First-principles data

* Ba2NiCuAs2 in P-6m2: r2SCAN N(E) within ~0.2 eV of EF 0.516 states/eV per atom
* TaCo4Al5 in P4/mmm, (001) in-plane biaxial strain of +1%: AM05 N(E) within ~0.2 eV of EF 0.534 states/eV per atom
* BaSrMg in F-43m, on the lattice of BaSrIn: PBEsol N(E) within ~0.2 eV of EF 1.539 states/eV per atom, average Fermi velocity 2.796 10⁵ m/s, intraband plasma frequency ωp (isotropic average) 2.675 eV, direction-averaged resistivity scaling figure of merit (ρ0λ) 19.81 10⁻¹⁶ Ω m²
* TiRhAu in C2/c: r2SCAN N(E) within ~0.2 eV of EF 0.410 states/eV per atom
* Pt3Ag in P-6m2: PBEsol N(E) within ~0.2 eV of EF 1.150 states/eV per atom, average Fermi velocity 4.078 10⁵ m/s, intraband plasma frequency ωp (isotropic average) 7.005 eV, Drude plasma frequency for light polarized in the basal plane 7.782 eV, ħω_p,c 5.107 eV, direction-averaged resistivity scaling figure of merit (ρ0λ) 6.117 10⁻¹⁶ Ω m²
* SrMg4 in I4/m, (110) surface, 5.1 Å film: rev-vdW-DF2 N(E) within ~0.2 eV of EF 0.646 states/eV per atom
* ScZn2Si in P4/mmm: LDA N(E) within ~0.2 eV of EF 0.257 states/eV per atom, average Fermi velocity 8.465 10⁵ m/s
* Mo6RhPd in Pm-3: rev-vdW-DF2 N(E) within ~0.2 eV of EF 1.178 states/eV per atom
* (101)-oriented NbAu2Zn3 surface in P4/mmm, 11.1 Å thin film: PBEsol N(E) within ~0.2 eV of EF 0.542 states/eV per atom
* TiTa2Al2 in P4/mbm: PBEsol N(E) within ~0.2 eV of EF 0.669 states/eV per atom, modulus of rigidity (Hill average) 104.2 GPa, polycrystalline Young's modulus (Hill) 257.2 GPa, C11 285.1 GPa, C12 72.25 GPa, C13 125.7 GPa
* V4Ni in C2/m: AM05 N(E) within ~0.2 eV of EF 1.129 states/eV per atom
* TiB2 in P6/mmm, at the lattice parameters of CrB2: HSE06 N(E) within ~0.2 eV of EF 0.098 states/eV per atom, modulus of rigidity (Hill average) 325.8 GPa, polycrystalline Young's modulus (Hill) 737.9 GPa, C11 814.3 GPa, C12 88.39 GPa, C13 154.4 GPa; vs measured: unstrained TiB2 (P6/mmm): shear modulus = 249 GPa (ceramic), Young's modulus = 551 GPa (298 K), C12 = 48.98 GPa (single crystal, 300 K), C13 = 98.4 GPa (single crystal, 300 K, rectangular parallelepiped resonance); unstrained TiB2 (hexagonal, P6/mmm): C11 = 671 GPa
* La2AgMg in Amm2, at the lattice parameters of Sr2AgMg: r2SCAN N(E) within ~0.2 eV of EF 1.724 states/eV per atom, average Fermi velocity 1.789 10⁵ m/s
* HfSeTe in P-3m1: MGGAC N(E) within ~0.2 eV of EF 0.193 states/eV per atom
* AgCuIn in I4mm: r2SCAN N(E) within ~0.2 eV of EF 0.234 states/eV per atom, average Fermi velocity 12.64 10⁵ m/s
* Y2CoSn3 in Cm: r2SCAN N(E) within ~0.2 eV of EF 0.552 states/eV per atom, intraband plasma frequency ωp (isotropic average) 2.707 eV, direction-averaged resistivity scaling figure of merit (ρ0λ) 25.16 10⁻¹⁶ Ω m²
* FeTe in P6_3/mmc: LDA N(E) within ~0.2 eV of EF 0.998 states/eV per atom, average Fermi velocity 2.796 10⁵ m/s, spin polarization around the Fermi energy -43.36 %, max. atomic spin moment ms 2.083 μB; vs measured: FeTe (P4/nmm): ordered moment = 2 μB (for Fe)
* VMnPd6 in P4/mmm, at 10 GPa: PBEsol N(E) within ~0.2 eV of EF 0.634 states/eV per atom, spin polarization around the Fermi energy 36.76 %, modulus of rigidity (Hill average) 99.88 GPa, polycrystalline Young's modulus (Hill) 264.4 GPa, C11 326.5 GPa, C12 214.5 GPa
* Cd2SeTe in Pmmn: r2SCAN N(E) within ~0.2 eV of EF 0.215 states/eV per atom
* Fe2RuAl3 in P4/mmm: PBEsol+SOC N(E) within ~0.2 eV of EF 0.955 states/eV per atom, max. atomic spin moment ms 0.769 μB, max. abs. orbital moment on a single atom 0.044 μB
* (010)-oriented Cu6Zn5Al surface in Cmmm, 6.3 Å thin film: r2SCAN (remark: doubtful) N(E) within ~0.2 eV of EF 0.497 states/eV per atom
* SeTe in C2/m: r²SCAN+rVV10 N(E) within ~0.2 eV of EF 0.271 states/eV per atom, average Fermi velocity 8.079 10⁵ m/s
* PtSbSe in Pmn2_1: r2SCAN N(E) within ~0.2 eV of EF 0.487 states/eV per atom, modulus of rigidity (Hill average) 31.46 GPa, polycrystalline Young's modulus (Hill) 86.01 GPa, ΔE relative to P213 17.26 meV/atom, VRH Poisson's ratio 0.367, polycrystalline P-wave velocity 3.933 km s⁻¹
* CaCuC2 in Amm2: rev-vdW-DF2 N(E) within ~0.2 eV of EF 0.312 states/eV per atom, average Fermi velocity 4.355 10⁵ m/s